According to DFT (LDA), a S-on-O substitution (site 8 of 8) in MgO₈Sn₃Zn₄ (Pm) (site fraction 1/16) (remark: doubtful: it includes the strain energy of another functional's geometry) has a substitution energy of 3.39 eV. At the DFT (r2SCAN) level, K4Zn2SnGe (Amm2) shows an enthalpy of formation of -0.23 eV/atom. At the r²SCAN+rVV10 level, Hf₂MoO₆ (P2₁/c) (spin polarisation off) shows a ρ_calc of 8.47 g/cm^3 and a cohesive energy (E_coh) of 7.23 eV/atom. At the r²SCAN+rVV10 level, 2H-WS2 (P63/mmc) shows an enthalpy of formation of -0.91 eV/atom. Measurements on it find a formation enthalpy of -259.4 kJ/mol (thermochemical tables). At the DFT (r2SCAN) level, V3NiIr2 (Cmmm) shows a ⟨ε_2^inter⟩ (800–2500 nm) of 48. At the DFT (r2SCAN) level, F₆KNaPb (P3̄1c) shows an energy above the convex hull of 18 meV/atom, a cohesive energy (E_coh) of 3.70 eV/atom, a ρ_calc of 3.93 g/cm^3 and a spin-orbit-corrected formation energy per atom of -2.556 eV/atom. According to DFT (r2SCAN), Ga₂MgZn₆ (Immm) has a bare Drude plasma energy of 7.80 eV, a smallest principal value of unscreened ħω_p of 7.50 eV, a lowest bulk plasmon energy of 12.79 eV, a −ε′/ε″ (633 nm) of 1.6, a solar absorptance at zero transmittance of 15 % and a daylight transmittance of a 10 nm film of 12 %. At the DFT (r2SCAN) level, Sr2Pd4Sb3P (P-4m2) shows a plasma frequency of 3.95 eV, a v_F,rms of 5.44 ×10⁵ m/s, a ρ_0λ product of 19.5 ×10⁻¹⁶ Ω m², a minimum plasma frequency of 2.29 eV, a highest plasma frequency ω_p in any direction of 4.56 eV and a ρ_0λ along the best axis of 14.9 ×10⁻¹⁶ Ω m². At the DFT (r2SCAN) level, BK₂LiO₃ (C2) shows a lattice vibrational free energy at 50 K of 77 meV/atom, a lattice vibrational free energy at 100 K of 75 meV/atom, a lattice vibrational free energy at 200 K of 63 meV/atom, a lattice vibrational free energy at 298 K of 44 meV/atom, a lattice vibrational free energy at 600 K of -48 meV/atom and a lattice vibrational free energy at 1000 K of -223 meV/atom. At the DFT (r2SCAN) level, CdIn2GeN4 (I-42m) shows a highest polar LO phonon frequency of 713 1/cm. According to r²SCAN+rVV10, C₂H₃MnN₉O (P2₁/c) has a magnitude of C_Q(O) of 7.26 MHz and a highest zero-field quadrupole resonance frequency of the O nuclei of 1.98 MHz. At the DFT (r2SCAN) level, Au on Si's site next to S on Si's site in diamond cubic Si (Fd-3m) shows a lowest total energy found for defects 3.85 Å apart minus that of the nearest pair in the -1 charge state of 0.95 eV and a lowest total energy found for defects 4.52 Å apart minus that of the nearest pair in the -1 charge state of 1.37 eV. According to DFT (r2SCAN), the (110) surface of Na4Si23 (Pm-3n) (ending in NaSi over Si) has a vacuum work function of 3.80 eV. According to DFT (r2SCAN), O₈Sn₃Zn₂ (C2/m) (calculated at 300 K) has a heat-carrier mean free path (median) of 160 nm, a median heat-carrier speed of 3.2 km s⁻¹ and a median phonon scattering time for heat-carrying modes of 43 ps. At the hybrid DFT (HSE06) level, Sb₂Se₂Te (R3m) shows a theoretical energy band gap of 0.64 eV. At the DFT (LDA) level, Ag3AsO4 (R3c) (-1% uniaxial strain along [11-20]) (remark: doubtful: the gap is so narrow that the bands may be crossed or inverted) shows a theoretical energy band gap of 0.03 eV. Experimentally, unstrained Ag3AsO4 (P-43n) has a band gap of 1.55 eV (powder, diffuse reflectance). At the DFT (r2SCAN) level, CrCu₃O₆ (R3̄) (remark: may be too low, without LO-TO splitting) shows a largest phonon frequency in the Brillouin zone of 625 1/cm. At the DFT (r2SCAN) level, NbW3Be8 (P3m1) shows an imaginary part of the interband dielectric function at 3 eV of 20 and an imaginary part of the interband dielectric function at 5 eV of 10. At the r²SCAN+rVV10 level, TbZn(100)/ZnCO₃(101̄4) shows a closest atomic contact across the interface of 2.25 Å and an interfacial dipole energy of -0.63 eV. According to DFT (r2SCAN), Co₂Sn₇Y₃ (Cmmm) has a ⟨ε_2^inter⟩ (800–2500 nm) of 28. At the DFT (r2SCAN) level, InLiO₆Si₂ pyroxene shows a K_0 of 113 GPa. At the DFT (r2SCAN) level, ZrSi2-type hafnium disilicide(021) surface (top layer Si, then Si and Hf) shows a Si surface-atom displacement along the outward normal, referenced to the slab center of 0.01 Å. According to HSE06+SOC, LuB2C2 (P4/mbm) has a S_a (undoped, 300 K) of -1 uV/K, a S_a (undoped, 600 K) of -2 uV/K, a S_a (undoped, 900 K) of -3 uV/K, an undoped thermopower at room temperature with ∇T along c of -12 uV/K, an undoped thermopower at 600 K with ∇T along c of -20 uV/K and an undoped thermopower at 900 K with ∇T along c of -25 uV/K. According to DFT (r2SCAN), C₄NSc₈ (R3̄m) has a number of interstitial electrons per formula unit of 0.96. According to DFT (r2SCAN), N₆Sc₈Zr (R3̄) has a shear modulus of 78 GPa and a tensile modulus of 197 GPa. According to DFT (PBEsol), CaMg₂S₃ (Immm) has a lowest optical phonon frequency at Γ (imaginary shown as negative) of 140.4 1/cm, an average high-frequency dielectric constant of 5.473 and a long-wavelength index of refraction (isotropic average) of 2.340. At the DFT (r2SCAN) level, C₂Hf₃NbSn₂ (P3m1) (remark: metallic, and in good metals electrons carry most of the heat) shows a B/G ratio of 1.75, a longitudinal elastic wave velocity (v_l) of 5.00 km s⁻¹, a transverse speed of sound of 2.84 km s⁻¹, an average sound velocity of 3.16 km s⁻¹, a Debye temp. of 367 K and a minimal lattice thermal conductivity (k_min) of 0.90 W/(m·K). At the DFT (r2SCAN) level, Nb₄O₁₅Sr₅ (P3̄m1) shows an elastic constant C11 of 251 GPa, an elastic constant C12 of 89.2 GPa, an elastic constant C13 of 78.4 GPa, an elastic constant C33 of 204 GPa, an elastic constant C44 of 37.3 GPa and an elastic constant C14 of 10.1 GPa. At the DFT (r2SCAN) level, Ca₆In₂NO (Fm3̄m) shows a modulus of hydrostatic compression of 53.0 GPa. At the DFT (r2SCAN) level, HfRu₂Sc₂ (Cmmm) shows a reflectance at a wavelength of 450 nm of 41 %, a reflectance at a wavelength of 550 nm of 49 %, a reflectance at a wavelength of 633 nm of 55 % and a reflectance at a wavelength of 650 nm of 56 %. According to DFT (r2SCAN), CNb₃Zn (Cmcm) has a K_0 of 197 GPa. According to DFT (r2SCAN), a F–Mn defect pair (F_N–Mn_Ga) in hexagonal gallium mononitride has a (+/2+) thermodynamic transition level above the valence band edge of 0.54 eV and a (-/+) thermodynamic transition level above the valence band edge of 2.45 eV.